PET-OMAD-S (machine-learned potential) predicts that hexagonal YPd<sub>2</sub>Al (space group P6<sub>3</sub>/mmc) (applied [11-20]–[1-100] shear of +3.38%) has an energy relative to the unstrained structure of 2.493 meV per atom and a shear stress τ of 1.297 GPa.
r2SCAN meta-GGA gives MgHfO3 (space group Pnma) a nearest-neighbour Mg–O distance of 2.03 Å and a nearest-neighbour Hf–O distance of 2.07 Å.
r2SCAN+rVV10 with HSE06 band edges predicts that the Ag(100)/triclinic HfZrO<sub>4</sub>(110) [baddeleyite (110)] contact, fit 2 (remark: this method failed a lab check: a barrier's change between two metals on one substrate) has an electron barrier height of 1.97 eV and a hole barrier height of 3.40 eV.
r2SCAN meta-GGA predicts that rhombohedral Ba<sub>2</sub>Pd<sub>3</sub>Cu (space group R-3m) has a position of the reflectivity dip of 740 nm and a R<sub>min</sub> at the reflectivity dip of 45 %.
r2SCAN+rVV10 predicts that Rh(111) on an AlAs(111)A substrate (remark: this method failed a lab check: work of separation) has an interfacial work of separation of 2.87 J/m^2.
r2SCAN meta-GGA gives rhombohedral Er<sub>2</sub>Rh<sub>3</sub>Si (space group R-3m) a N_5d(E<sub>F</sub>) of Er in states/(eV·Er atom) of 0.40, a N_4d(E<sub>F</sub>) of Rh in states/(eV·Rh atom) of 0.39 and a N_3p(E<sub>F</sub>) of Si in states/(eV·Si atom) of 0.41.
r2SCAN+rVV10 predicts that amorphous Ta42Ti27Zr21Hf10 oxide (remark: a learned potential made the glass) has a mean Born charge of Hf of 5.32 e, a mean Born charge of O of -2.54 e, a mean Born charge of Ta of 6.04 e, a mean Born charge of Ti of 4.99 e and a mean Born charge of Zr of 5.46 e.
r2SCAN meta-GGA predicts that cubic MoCr<sub>2</sub> (space group Fd-3m) has a 450 nm reflectance of 60 %, a 550 nm reflectance of 62 %, a 633 nm reflectance of 64 % and a 650 nm reflectance of 63 %.
r2SCAN meta-GGA gives orthorhombic osmium tetraphosphide (space group C222<sub>1</sub>) a total (electronic + ionic) dielectric constant of 20.3.
HSE06 hybrid DFT predicts that cubic Mg<sub>2</sub>OsH<sub>6</sub> (space group Fm-3m) has a calculated lowest direct bandgap of 4.66 eV, a calculated E<sub>g</sub> (with SOC) of 4.48 eV and a calculated direct band gap with SOC of 4.48 eV.
r2SCAN meta-GGA predicts that orthorhombic Ca<sub>2</sub>Cu<sub>2</sub>Ga (space group Immm) has an electrical resistivity at 300 K of 19.0 μΩ-cm.
r2SCAN + spin-orbit coupling predicts that orthorhombic Co<sub>2</sub>AuZn<sub>3</sub> (space group Cmmm) has a m<sub>orb</sub>(Co) for M ∥ b of 0.064 μB, a m<sub>orb</sub>(Au) for M ∥ b of 0.001 μB and a m<sub>orb</sub>(Co) for M ∥ a of 0.063 μB.
r2SCAN meta-GGA gives monoclinic Gd<sub>4</sub>Si<sub>3</sub>S<sub>12</sub> (space group P2<sub>1</sub>/c) a mean atomic volume of 23.5 Å³/atom. Experiment gives it a volume of 22.93 Å³/atom (diffraction).
r2SCAN meta-GGA predicts that orthorhombic Nb<sub>3</sub>GaN (space group Cmcm) has a Debye temperature (elastic) of 473.7 K.
r2SCAN meta-GGA gives the (010) surface of CuTi(PO4)2 (space group P21/m) (ending in O over O and CuTiP2O4, from the bulk band edges) an E<sub>vac</sub> − E<sub>CBM</sub> of 6.23 eV.
r2SCAN meta-GGA gives B2Co2Er (space group #139) a ρ (I ∥ a) at 300 K of 15 μΩ-cm and a ρ (I ∥ c) at 300 K of 9.6 μΩ-cm.
r2SCAN+rVV10 gives the (110) surface of C6H5O4N3 (space group P-1) a specific surface energy of 0.18 J/m^2.
PET-OMAD-S (machine-learned potential) gives Ge7S5Se2 (space group R-3m) a compression modulus of 69 GPa.
r2SCAN meta-GGA gives monoclinic Ca<sub>2</sub>MgAu<sub>2</sub>Ga<sub>3</sub> (space group Cm) an interband ε<sub>2</sub> at 0.5 eV of 61, an interband ε<sub>2</sub> at 0.75 eV of 45, an interband ε<sub>2</sub> at 1 eV of 31, an interband ε<sub>2</sub> at 1.25 eV of 22, an interband ε<sub>2</sub> at 1.5 eV of 21 and an interband ε<sub>2</sub> at 2 eV of 20.
r2SCAN meta-GGA predicts that hexagonal Y<sub>3</sub>PtIn<sub>5</sub> (space group P-62m) has a worst-axis ρ<sub>0λ</sub> of 43.6 ×10⁻¹⁶ Ω m².
r2SCAN meta-GGA gives tetragonal Y<sub>2</sub>PtIn<sub>8</sub> (space group P4/mmm) a 450 nm reflectance of 65 %, a 550 nm reflectance of 64 %, a 633 nm reflectance of 65 % and a 650 nm reflectance of 64 %.
Boltzmann equation in r2SCAN+rVV10 gives tetragonal Ba<sub>2</sub>Ca<sub>2</sub>P<sub>2</sub>O (space group I4/mmm) a ratio of κ<sub>L</sub> in the most conductive direction to that in the least conductive at 300 K (Boltzmann transport, r²SCAN) of 1.76, a 300 K lattice thermal conductivity (LTC) in the lowest-κ direction from r2SCAN Boltzmann transport calculations of 3.00 W/m·K, a mean phonon Γ/ω (r2SCAN+vdW, 300 K) of 2.1 % and a κ<sub>l</sub>,avg (300 K, phonon BTE, r2SCAN) of 4.53 W/m·K.
r2SCAN+rVV10 predicts that monoclinic FrH<sub>2</sub>Cl<sub>3</sub> (space group C2/c) has an electron effective mass m<sub>n</sub>* (density of states) of 0.38 m0, a 300 K effective density of conduction-band states N<sub>C</sub> of 5.8e+18 per cm³, an E<sub>CB2</sub> − E<sub>CB1</sub> of 0.85 eV, a valence-band hole effective mass of 3.6 m0, a hole density-of-states effective mass of 3.7 m0 and an effective density of states in the valence band at 300 K of 1.8e+20 per cm³.
r2SCAN meta-GGA gives Ba3YTi2O9 (space group P-3m1) a mean Bader basin volume V<sub>Bader</sub> of Ba of 22.0 Å^3, a mean Bader basin volume V<sub>Bader</sub> of Y of 11.7 Å^3, a mean Bader basin volume V<sub>Bader</sub> of Ti of 6.9 Å^3 and a mean Bader basin volume V<sub>Bader</sub> of O of 13.4 Å^3.